Experiment gives CuBi2O4 (P4/ncc, Z = 4, X-ray powder diffraction) a unit cell volume of 420.3 Å³.
Experiment gives Mg2Cu6Al5 (D8_c (Mg2Cu6Al5 type), Pm-3, 39 atoms per cell) a unit cell volume of 574.1 Å³.
Experiments find that KMnF3 (Pm-3m, Z = 1, 240 K, diffraction) has a unit cell volume of 73.4 Å³.
Experiments find that YMgAg (P-62m, Z = 3, diffraction) has a unit cell volume of 210.3 Å³.
Experiment gives KNp3Cl4O7 (Pna21, 60 atoms per cell, 100 K, diffraction) a unit cell volume of 1245 Å³.
Experiments find that CuAl2O4 (spinel, Fd-3m, 56 atoms per cell) has a unit cell volume of 524.4 Å³.
Experiment gives Eu2O3 (I213, 80 atoms per cell, diffraction) a unit cell volume of 1281 Å³.
Experiment gives YNiAl4Ge2 (R-3m, hexagonal axes, 24 atoms per cell, polycrystal, Guinier powder X-ray diffraction) a unit cell volume of 445.3 Å³.